[r2SCAN] CuRhGeS4 (Imma, No. 74): frequency of the most intense IR-active phonon = 257 1/cm, infrared intensity IIR of the strongest IR-active phonon = 195 km/mol, total integrated IR intensity = 1103 km/mol, maximum polar LO phonon wavenumber = 398 1/cm
[r2SCAN+rVV10 with HSE06 band edges] Ba2OTe (P4/nmm, No. 129), O_{Te}: full width at half maximum of the emission band at 300 K for electron capture at charge +1 = 0.44 eV
[r2SCAN] Sc2AgAl2 (P4/mbm, No. 127), Cd_{Ag}, site fraction 1/6: a-axis lattice constant = 6.747 angstrom, c-axis lattice parameter = 4.335 angstrom, ⟨d⟩ from the doped site to its 4 NNs = 2.687 angstrom, volume change per atom = 0.624 %
[r2SCAN+rVV10] K5AgP2 (P63/mmc, No. 194): effective mass of electrons = 0.28 m_0
[r2SCAN] KCo2Se2 (I4/mmm, No. 139): largest spin magnetic moment in an atom-centered sphere = 2.06 μB [experiment: ordered moment 0.6 μB (for Co, powder neutron diffraction)]
[r2SCAN+rVV10] Ba2AgN (Cmcm, No. 63): mass density = 5.98 g/cm3
[r2SCAN] NbNiIn (F-43m, No. 216), T/K = 600: size of cubic forces relative to harmonic forces in per cent for classical thermal motion = 19, percentage of the inverse lifetime of heat-carrying phonons due to four-phonon collisions = 7, off-diagonal contribution to lattice thermal conductivity in percent = 2
[PBEsol+DMFT at 600 K with a fixed double counting] Mn2TcSi (I4/mmm, No. 139), double counting: fixed, bands: pbesol, kelvin: 600: share of the density of states projected onto magnetic ions at the poorer gap edge in dynamical mean-field theory (0 if there is no gap or a wide band sets it) = 0.00 %
[PBEsol+DMFT at 600 K with U = 5 eV and a fixed double counting, paramagnetic] Li3MgNiZn3P4 (P-43m, No. 215), u: 5.0, double counting: fixed, kelvin: 600: Eg (DMFT, paramagnetic) = 0.0 eV, m*/m_DFT from DMFT = 1.90, Sommerfeld coefficient γ per formula unit from DMFT = 26.6 mJ/(mol K²), largest long-time local moment (z component, paramagnetic DMFT) = 0.50 μB, largest equal-time local moment ⟨m_z²⟩^(1/2) from dynamical mean-field theory (DMFT) = 1.00 μB
[r2SCAN] Cd4HgS4Te (Imm2), +2% biaxial strain in the (001) plane: lowest zone-centre optic mode frequency (negative when imaginary) = 29.04 1/cm
[r2SCAN] Mg3CrRh4 (P4/mmm, No. 123): plasma frequency = 4.63 eV, root-mean-square Fermi velocity = 5.06 ×10⁵ m/s, resistivity–mean free path product (ρλ) = 12.2 ×10⁻¹⁶ Ω m², ωp,min = 4.12 eV, plasma frequency along the direction where it is highest = 4.86 eV, resistivity scaling figure of merit ρλ for the best axis = 11.0 ×10⁻¹⁶ Ω m²
[r2SCAN+rVV10] Cs2Li2HfTe4 (C222): shortest Hf–Te bond length = 2.71 angstrom, shortest Li–Te bond length = 2.81 angstrom, shortest Cs–Te bond length = 3.95 angstrom
[r2SCAN] herderite (CaBe(PO4)F), T/K = 600: phonon thermal conductivity in the a direction inside one 100 nm grain = 1.5 W/(m K), grain-interior phonon thermal conductivity parallel to b at 100 nm grain size = 2.4 W/(m K), intragrain lattice thermal conductivity along c for a grain size of 100 nm = 2.7 W/(m K)
[r2SCAN+rVV10] AuAsSe4 (P-1): electron effective mass mn* (density of states) = 1.1 m_0, NC (300 K) = 3e+19 per cm³, energy distance from the lowest conduction band to the next = 0.12 eV, hole eff. mass = 1.4 m_0, density of states effective mass of holes = 3.1 m_0, 300 K effective density of valence-band states NV = 1.3e+20 per cm³
[r2SCAN+SOC] La2Ni9Al (Cmmm, No. 65): MAE density = 0.12 MJ/m³, MCA energy = 0.041 meV per magnetic atom, magnetic polarization J (spin only) = 0.12 T
[r2SCAN] ZrIrP (P-62m, No. 189): shortest Ir–P bond length = 2.42 angstrom, shortest Zr–P bond length = 2.62 angstrom